DFT results

tetragonal KHgF₄ [I4/mcm] | DFT-HSE06 | computed least direct gap: 2.39 eV | computed band gap with spin-orbit coupling: 2.30 eV
NdTmS3 [P21/m] | DFT-HSE06 (remark: 4f levels left out) | computed least direct gap: 1.39 eV
trigonal LiBa₂CoH₆ [P3̄m1] | DFT-HSE06 | computed least direct gap: 1.74 eV
orthorhombic Ba₃BiO₃Cl₃ [Pnma] | DFT-HSE06 | computed least direct gap: 5.14 eV | computed band gap with spin-orbit coupling: 4.98 eV | computed least direct gap with spin-orbit coupling: 5.00 eV
orthorhombic neodymium ferrite [Pnma] | r2SCAN+rVV10 (remark: 4f levels left out) | computed least direct gap: 1.68 eV [measured: optical gap = 2.06 eV (orthorhombic)]
tetragonal Rb₂CdSnSe₄ [I4̄2m] | DFT-HSE06 | computed least direct gap: 2.70 eV | computed band gap with spin-orbit coupling: 2.56 eV | computed least direct gap with spin-orbit coupling: 2.56 eV
hexagonal Gd₃CuSiS₇ [P6₃] | DFT-HSE06 | computed least direct gap: 2.79 eV
trigonal Bi₄SiSe₇ [P3̄m1] | DFT-HSE06 | computed least direct gap: 0.80 eV | computed band gap with spin-orbit coupling: 0.22 eV | computed least direct gap with spin-orbit coupling: 0.22 eV
rhombohedral Pb₃VBr₈ [R3̄m] | DFT-HSE06 | computed least direct gap: 2.89 eV | computed band gap with spin-orbit coupling: 2.45 eV
monoclinic Sr₂Co₂O₅ [Cm] | DFT-HSE06 | computed least direct gap: 3.54 eV
monoclinic C₁₀H₆Br₄Cl₂CuN₂ [C2/c] | DFT-HSE06 | computed least direct gap: 2.95 eV
orthorhombic BaMnTaO₅ [Pbam] | r2SCAN+U | computed least direct gap: 2.95 eV
trigonal ordered CuGa₀.₅Al₀.₅O₂ [P3̄m1] | DFT-HSE06 | computed least direct gap: 3.92 eV | density: 5.71 g/cm³ | energy above competing phases: 10 meV/atom
monoclinic strontium monoaluminate | GW (G0W0 from r2SCAN) | computed least direct gap: 7.41 eV | quasiparticle weight at valence top: 0.80 | quasiparticle weight at conduction bottom: 0.87 | computed band gap with spin-orbit coupling: 7.33 eV | computed least direct gap with spin-orbit coupling: 7.41 eV [measured: optical gap = 6.5 eV (onset of fundamental absorption in VUV spectra), band gap = 6.5 eV]
rhombohedral ordered Co₂Sn₁.₅Ge₁.₅Te₃ [R3̄] | DFT-HSE06 | computed least direct gap: 1.11 eV
tetragonal Ba₂YMoO₆ [I4/mmm] | DFT-HSE06 | computed least direct gap: 1.22 eV